Simulation summary

Q: What does r²SCAN+U+rVV10 shifted to the HSE06 gap give for Cs₃LiCr₂Cl₉ (C2/m)?
A: The calculated onset above band gap is 0.02 eV, the onset of direct absorption at 10 per μm is 0.70 eV, the direct absorption at 589 nm is 1.1 per μm and the efficiency of an ideal solar cell 0.5 μm thick by direct absorption is 15.3 %.

Q: What does MACE-MPA-0 (machine-learned potential) give for BaCaAg₄Si₄ (Cmmm)?
A: The bulk modulus is 69 GPa.

Task: estimate the r²SCAN result for Ba₈Ag₂Sn (P1).
Answer: volume 47.3 Å³ per atom

Q: What does PET-MAD-S 1.6 (machine-learned potential) give for MgLaAg2Cu2 (P-3m1) (on the lattice of MgLaAg2Zn2)?
A: The lowest optical phonon at the zone centre (negative if imaginary) is 63.45 cm⁻¹.

Q: What does rVV10 give for C31H27NO (P1) (+1.2% biaxial strain in the (100) plane)?
A: The longest distance from N to its first shell of neighbours is 1.479 Å and the strain normal to the (100) plane is -1.810 %.

Q: What does PET-OMat-S (machine-learned potential) give for zinc carbodiimide (I-42d)?
A: The volume is 13.6 Å³ per atom.
When it is measured, the volume is 13.16 Å³/atom (293 K, diffraction).

Task: estimate the r²SCAN result for LiUO₂(BO₃) (P2₁/c).
Answer: shear modulus 34.7 GPa, Young's modulus 89.0 GPa, Poisson ratio 0.28, density 5.52 g/cm³, hydrostatic bulk modulus 62.9 GPa and universal anisotropy index 2.1

Q: What does r²SCAN give for BaYON (Pca21)?
A: The bulk over shear modulus is 3.68, the longitudinal sound speed is 4.40 km/s, the transverse sound speed is 1.97 km/s, the mean sound speed is 2.22 km/s, the Debye temperature is 239 K and the minimum lattice thermal conductivity is 0.61 W/(m K).

Q: What does r²SCAN give for CoAl on 3C-SiC(110)?
A: The interface energy is 2.96 J/m².

Task: estimate the r²SCAN result for the (001) surface plane of BaMn₂Sn₂ (I4/mmm) (terminated by a half-occupied layer of Ba over Sn).
Answer: work function 2.17 eV

Q: What does r²SCAN+rVV10 shifted to the HSE06 gap give for C₁₅H₁₆N₂O (Cc)?
A: The refractive index at long wavelengths is 1.79, the electronic permittivity is 3.19, the refractive index at 589 nm is 1.84, the birefringence at long wavelengths is 0.337, the birefringence at 589 nm is 0.395 and the Abbe number is 21.

Task: estimate the HSE06 result for trimercury dioxide sulfate (P3₁).
Answer: calculated band gap 2.11 eV